H3Na2Pd [Cmmm, no. 65] by r2SCANh -> atomic volume 14.7 Å^3/atom
HgTe3Y4 [Cmmm, no. 65] by r2SCAN+rVV10 -> atomic volume 28.9 Å^3/atom
D022 titanium trialuminide [I4/mmm, no. 139], under 9 GPa pressure by PBE -> atomic volume 14.8 Å^3/atom
LaF3 [P63/mmc] by r²SCAN -> atomic volume 13.8 Å^3/atom [experimental value: volume = 13.70 Å³/atom (diffraction)]
NaNiMnO4 [P-1] by r2SCAN+rVV10 -> atomic volume 11.0 Å^3/atom
rock-salt scandium(III) nitride [Fm-3m, no. 225] by PBEsol -> atomic volume 11.1 Å^3/atom [experimental value: volume = 11.46 Å³/atom (diffraction)]
BaCo2O4 [C2/m, no. 12] by r2SCAN+U -> atomic volume 15.3 Å^3/atom
B19 IrW, +1.5% (001) biaxial strain by PET-OMat-S (machine-learned potential) -> atomic volume 15.5 Å^3/atom [experimental value: unstrained IrW (Pmma): volume = 14.78 Å³/atom (diffraction)]